{"compound": "V4N3", "space_group": "I4/mmm", "system": "in the unit cell of Nb4N3", "method": "optB88-vdW", "calculated E_g [eV]": 0.00}
{"compound": "ordered CsI0.25Br0.75", "space_group": "Cmmm", "method": "r²SCAN+rVV10", "calculated E_g [eV]": 4.51}
{"compound": "Zr4CrZn3 (110) surface", "space_group": "P4/mmm", "system": "4.6 Å thin film", "method": "HSE06", "calculated E_g [eV]": 0.00}
{"compound": "MgZnSi2As4", "space_group": "I-4", "method": "DD-r²SCANH with spin-orbit coupling", "calculated E_g [eV]": 1.89}
{"compound": "Y2O2(CO3)", "space_group": "Cmcm", "method": "HSE06", "calculated E_g [eV]": 6.03}
{"compound": "Sr2Pd6SiB", "space_group": "R-3m", "method": "r2SCAN", "calculated E_g [eV]": 0.00}
{"compound": "Ba2AgCd4Al3", "space_group": "P-4m2", "system": "in the unit cell of Ba2AgIn4Al3", "method": "HSEsol", "calculated E_g [eV]": 0.00}
{"compound": "NaLiCa2Br6", "space_group": "R3", "system": "in the unit cell of NaLiCa2Cl6", "method": "HSEsol", "calculated E_g [eV]": 6.14}
{"compound": "PdSeS", "space_group": "P212121", "measured": "PdSeS (alloy, Pbca): band gap 0.65 eV", "method": "G0W0 with spin-orbit coupling", "calculated E_g [eV]": 1.04}
{"compound": "Bi3Mn3O11", "space_group": "Pn-3", "method": "r²SCAN+U", "calculated E_g [eV]": 0.42}
{"compound": "Tl2SnSb2S6", "space_group": "P-3", "method": "HSE06 with spin-orbit coupling", "calculated E_g [eV]": 1.70}
{"compound": "SbAs3O4F4", "space_group": "P1", "method": "rev-vdW-DF2", "calculated E_g [eV]": 3.42}
{"compound": "CaCoRuGe2", "space_group": "I-4m2", "method": "r2SCAN", "calculated E_g [eV]": 0.00}
{"compound": "PdTe5", "space_group": "P2/m", "method": "v2-sregTM", "calculated E_g [eV]": 0.00}
{"compound": "Cs2NbOCl5", "space_group": "I4mm", "method": "HSE06", "calculated E_g [eV]": 3.33}
{"compound": "LaBN2", "space_group": "R-3c", "method": "HSE06", "calculated E_g [eV]": 3.09}